ordered In0.5Ga0.5N (R3m), +1.5% uniaxial strain along [0001] by GFN1-xTB (tight binding) → V/N 15.0 Å3/atom
InCd2Li2 (R3m) by DFT-PBEsol → V/N 19.0 Å3/atom
PbPd3CaS2 (R-3m) by DFT-r2SCAN → V/N 20.8 Å3/atom
FeCsS2 (Immm) by DFT-PBE → V/N 29.8 Å3/atom [experimental value: volume 28.79 Å³/atom (diffraction)]
body-centered cubic Nb by DFT-PBEsol → V/N 17.5 Å3/atom [experimental value: volume 18.56 Å³/atom (diffraction)]
Ti2ZrNbN4 (P4/mmm) by DFT-PBEsol → V/N 10.3 Å3/atom
Ru9WV2 (R3m) by DFT-r2SCAN → V/N 13.7 Å3/atom
wolframite-type TaScO4 by DFT (LDA) → V/N 11.3 Å3/atom
BiSrLi (Pnma) by r2SCAN+rVV10 → V/N 28.6 Å3/atom
Mg2SiO4 (Fd-3m), -0.8% biaxial strain in the (001) plane by PET-MAD-S 1.6 (machine-learned potential) → V/N 9.3 Å3/atom [experimental value: unstrained Mg2SiO4 (Fd-3m): volume 9.36 Å³/atom (diffraction)]
AlB2-type TiB2, at 3 GPa by DFT-PBE → V/N 8.5 Å3/atom [experimental value: TiB2 (P6/mmm) at ambient pressure: volume 8.55 Å³/atom (diffraction)]
ordered Ca0.75Sr0.25 (Pm-3m) by SevenNet-0 (machine-learned potential) → V/N 45.2 Å3/atom